At the r2SCAN level, TiO2 in Pbcn, no. 60 shows a ratio of bulk modulus to shear modulus of 1.91, a longitudinal speed of sound of 9.12 km/s, a transverse sound velocity of 5.06 km/s, an average sound velocity of 5.64 km/s, a TD of 771 K and a minimal lattice thermal conductivity (k_min) of 2.3 W/mK. When TiO2 (P42/mnm) is measured, the longitudinal speed of sound is 9.26 km/s (Voigt-Reuss-Hill average of measured elastic constants). When TiO2 (rutile, P42/mnm) is measured, the transverse speed of sound is 5.04 km/s (isotropic polycrystalline average). When TiO2 (tetragonal) is measured, the Debye temperature is 760 K (single crystal).

At the r2SCAN+rVV10 level, Y3Sb2As in P-3m1, no. 164 (remark: metallic, and in good metals electrons carry most of the heat) shows a ratio of bulk modulus to shear modulus of 1.57, a longitudinal speed of sound of 4.75 km/s, a transverse sound velocity of 2.79 km/s, an average sound velocity of 3.09 km/s, a TD of 304 K and a minimal lattice thermal conductivity (k_min) of 0.63 W/mK.

At the r2SCAN level, Ca2FeIr4Ge3 in P-4m2, no. 115 (remark: metallic, and in good metals electrons carry most of the heat) shows a ratio of bulk modulus to shear modulus of 2.73, a longitudinal speed of sound of 4.60 km/s, a transverse sound velocity of 2.28 km/s, an average sound velocity of 2.56 km/s, a TD of 293 K and a minimal lattice thermal conductivity (k_min) of 0.75 W/mK.

According to r2SCAN+rVV10, La4GeSe3 in I4/mmm (remark: metallic, and in good metals electrons carry most of the heat) has a ratio of bulk modulus to shear modulus of 1.77, a longitudinal speed of sound of 4.47 km/s, a transverse sound velocity of 2.54 km/s, an average sound velocity of 2.82 km/s, a TD of 274 K and a minimal lattice thermal conductivity (k_min) of 0.57 W/mK.

At the r2SCAN level, BaIn4 in P-1, no. 2 (remark: metallic, and in good metals electrons carry most of the heat) shows a ratio of bulk modulus to shear modulus of 2.13, a longitudinal speed of sound of 3.03 km/s, a transverse sound velocity of 1.63 km/s, an average sound velocity of 1.82 km/s, a TD of 174 K and a minimal lattice thermal conductivity (k_min) of 0.36 W/mK.

At the r2SCAN level, Cu2PtO5 in C2/c, no. 15 shows a ratio of bulk modulus to shear modulus of 2.47, a longitudinal speed of sound of 5.87 km/s, a transverse sound velocity of 3.01 km/s, an average sound velocity of 3.37 km/s, a TD of 462 K and a minimal lattice thermal conductivity (k_min) of 1.4 W/mK.

According to r2SCAN, Ca2Ti7O16 in R-3, no. 148 has a ratio of bulk modulus to shear modulus of 2.13, a longitudinal speed of sound of 8.90 km/s, a transverse sound velocity of 4.78 km/s, an average sound velocity of 5.34 km/s, a TD of 728 K and a minimal lattice thermal conductivity (k_min) of 2.2 W/mK.

According to r2SCAN+rVV10, TaSe3 in P2_1/m, no. 11 (remark: metallic, and in good metals electrons carry most of the heat) has a ratio of bulk modulus to shear modulus of 1.82, a longitudinal speed of sound of 3.41 km/s, a transverse sound velocity of 1.92 km/s, an average sound velocity of 2.13 km/s, a TD of 229 K and a minimal lattice thermal conductivity (k_min) of 0.52 W/mK.

According to r2SCAN+rVV10, 2H-NbSe2 (remark: metallic, and in good metals electrons carry most of the heat) has a ratio of bulk modulus to shear modulus of 1.66, a longitudinal speed of sound of 3.61 km/s, a transverse sound velocity of 2.09 km/s, an average sound velocity of 2.32 km/s, a TD of 245 K and a minimal lattice thermal conductivity (k_min) of 0.55 W/mK. In experiments on NbSe2 (P63/mmc), the Debye temperature is 224 K (layered hexagonal, single crystal, calorimetric, specific heat).

At the r2SCAN+U level, K2Mn(SeO4)2·2H2O in P-1, no. 2 shows a ratio of bulk modulus to shear modulus of 1.99, a longitudinal speed of sound of 4.17 km/s, a transverse sound velocity of 2.29 km/s, an average sound velocity of 2.55 km/s, a TD of 324 K and a minimal lattice thermal conductivity (k_min) of 0.89 W/mK.

According to r2SCAN, Fe3Al2Ge in P6_3/mmc, no. 194 (remark: metallic, and in good metals electrons carry most of the heat) has a ratio of bulk modulus to shear modulus of 1.90, a longitudinal speed of sound of 6.26 km/s, a transverse sound velocity of 3.48 km/s, an average sound velocity of 3.88 km/s, a TD of 490 K and a minimal lattice thermal conductivity (k_min) of 1.3 W/mK.

According to r2SCAN+rVV10, C5H6CoO4 in P2/c, no. 13 has a ratio of bulk modulus to shear modulus of 2.02, a longitudinal speed of sound of 3.79 km/s, a transverse sound velocity of 2.07 km/s, an average sound velocity of 2.31 km/s, a TD of 329 K and a minimal lattice thermal conductivity (k_min) of 1.0 W/mK.